Calculated properties

r2SCAN meta-GGA run on VAlB (Cmcm) finished: density = 4.54 g/cm³, energy above competing phases = 41 meV/atom, cohesive energy = 5.40 eV/atom, states at Fermi level = 0.52 per eV per atom
r2SCAN meta-GGA run on monoclinic ScZr8In (#11) finished: shear modulus = 43 GPa, Young's modulus = 111 GPa
DFT (PBEsol) run on rock-salt HfN finished: volume = 11 Å³/atom; vs expt.: volume 11.53 Å³/atom (diffraction)
GLLB-SC run on cubic ZnTe, +3% uniaxial strain along [111] finished: hole mass (harmonic mean over directions) = 0.215 m_e; vs expt.: unstrained ZnTe (zinc blende, F-43m): hole mass 0.6 m_e (single value)
DFT (PBEsol) run on rock-salt CaTe (#225), at 2 GPa finished: mean lattice thermal conductivity at 300 K = 15.21 W/(m K), mean lattice thermal conductivity at 300 K with a single isotope of each element = 16.11 W/(m K)
Boltzmann equation in r2SCAN+rVV10 run on monoclinic ZrNI (#14), temperature: 300 finished: mean lattice thermal conductivity at 300 K by the Boltzmann equation in r2SCAN = 5.89 W/(m K)
phonons alone in r2SCAN, at 300 K run on cubic Ta2MoTc (#225) finished: mean free path of electrons at 300 K in r2SCAN = 15.5 nm
DFT (PBEsol) run on cubic Ni2AgSn (#225) finished: lowest optical phonon at the zone centre (negative if imaginary) = 149.0 cm⁻¹